Calculated properties

DFT (r2SCAN) gives In₄Au₃AgBa₂ (P4̄m2, #115) an energy above the convex hull of 12 meV/atom, a cohesive energy of the solid of 3.26 eV/atom, a total DOS at the Fermi energy of 0.59 per eV per atom, a γ_bare of 13.8 mJ/(mol K²), a density of 9.01 g/cm³ and a formation energy with SOC of -0.593 eV/atom.
r²SCAN+U gives MoO₂Te (P1̄, #2) a vib. entropy (50 K) of 10.0 J/(mol K), a vib. entropy (100 K) of 30.8 J/(mol K), a vib. entropy (200 K) of 69.6 J/(mol K), a vib. entropy (298 K) of 100.4 J/(mol K), a vib. entropy (600 K) of 163.6 J/(mol K) and a vib. entropy (1000 K) of 213.2 J/(mol K).
r²SCAN+rVV10 gives a-Ta₀.₇₈Nb₀.₁₂Hf₀.₁O₂.₄₅ (remark: a learned potential made the glass) a lattice vibrational entropy at 300 K of 2.47 k_B per atom and an energy of zero-point motion of 71.3 meV/atom.
a learned potential, quasi-harmonic to first order, at constant pressure, without any electrons' part, on a structure that the potential relaxed and DFT didn't gives ilmenite-type MgGeO3 (R-3) a C_p at 300 K (MLIP) of 87.5 J/(mol K).
r²SCAN, harmonic gives SnZr₄In₃Te₄ (P4̄2m, #111) a r2SCAN first phonon gap ω_top/ω_bottom (no gap = 1) of 1, an E_ZPE (r2SCAN) of 24.0 meV/atom and a S_vib(298 K, r2SCAN) of 463 J/(mol K).
DFT (r2SCAN) gives Rh₄ZrSi₂ (Pnma, #62) an energy above the convex hull of 0.0 meV/atom, a cohesive energy of the solid of 6.25 eV/atom, a total DOS at the Fermi energy of 0.45 per eV per atom, a γ_bare of 7.35 mJ/(mol K²) and a density of 9.32 g/cm³.
DFT (r2SCAN) predicts that Zn₂NbHf (P4/mmm, #123) has an energy above the convex hull of 52 meV/atom, a cohesive energy of the solid of 4.10 eV/atom, a total DOS at the Fermi energy of 0.51 per eV per atom, a γ_bare of 4.84 mJ/(mol K²), a density of 9.97 g/cm³ and a formation energy with SOC of -0.166 eV/atom.
a learned potential, harmonic, on a structure that the potential relaxed and DFT didn't gives TiYSbO₆ (P312, #149) a MLIP ratio of the top to the bottom of the first phonon gap (1 if gapless) of 1.05, a zero-point vibrational energy (ZPVE) from a machine-learning interatomic potential of 72.8 meV/atom and a vibrational entropy at 298 K from a machine-learning potential of 155.7 J/(mol K).
r²SCAN+rVV10 gives Sr6Te3SeS2 (C2/m) a vib. entropy (50 K) of 67 J/(mol K), a vib. entropy (100 K) of 194 J/(mol K), a vib. entropy (200 K) of 374 J/(mol K), a vib. entropy (298 K) of 488 J/(mol K), a vib. entropy (600 K) of 695 J/(mol K) and a vib. entropy (1000 K) of 846 J/(mol K).
DFT (r2SCAN) gives NbCu₃Se₂S₂ (Cmm2, #35) a heat capacity at constant volume (50 K) of 56.8 J/(mol K), a heat capacity at constant volume (100 K) of 118.4 J/(mol K), a heat capacity at constant volume (200 K) of 168.0 J/(mol K), a heat capacity at constant volume (298 K) of 184.0 J/(mol K), a heat capacity at constant volume (600 K) of 195.2 J/(mol K) and a heat capacity at constant volume (1000 K) of 198.4 J/(mol K).
DFT (r2SCAN) gives Ni₂Sc₆Ge (Immm, #71) an energy above the convex hull of 41 meV/atom, a cohesive energy of the solid of 4.61 eV/atom, a total DOS at the Fermi energy of 0.62 per eV per atom, a γ_bare of 13.23 mJ/(mol K²) and a density of 4.34 g/cm³.
PBEsol+DMFT predicts that IrRuCuAl (F-43m) has an electronic specific heat coefficient C_el/T of 13.404 mJ/(mol K²).
PET-MAD, anharmonic (SCPH), at 300 K, on a structure that the potential relaxed and DFT didn't gives cadmium selenide (CdSe) (Fm3̄m, #225) (temperature: 300) a mean atomic volume at 300 K by SCPH with a machine-learned force field (MLFF) of 23.39 Å³/atom and a MLP-based SCPH phonon entropy S_ph at 300 K of 91.0 J/(mol K). Experiment gives CdSe (P63mc) a volume of 28.05 Å³/atom (diffraction). Experiment gives CdSe (hexagonal, P63mc) a standard entropy of 83.3 J/(mol K) (298 K).
PET-OMat, harmonic, at constant volume, on a structure that the potential relaxed and DFT didn't gives IrHfPtO₆ (Pmn2₁, #31) a harmonic phonon heat capacity at 298 K calculated with a machine-learned potential of 166.5 J/(mol K).
r²SCAN+U gives LiMnC₂O₆ (P1̄, #2) a heat capacity at constant volume (50 K) of 14 J/(mol K), a heat capacity at constant volume (100 K) of 57 J/(mol K), a heat capacity at constant volume (200 K) of 117 J/(mol K), a heat capacity at constant volume (298 K) of 152 J/(mol K), a heat capacity at constant volume (600 K) of 205 J/(mol K) and a heat capacity at constant volume (1000 K) of 230 J/(mol K).
r²SCAN, harmonic gives HgPd (P2₁3, #198) a r2SCAN first phonon gap ω_top/ω_bottom (no gap = 1) of 1.11, an E_ZPE (r2SCAN) of 17.3 meV/atom and a S_vib(298 K, r2SCAN) of 97.0 J/(mol K).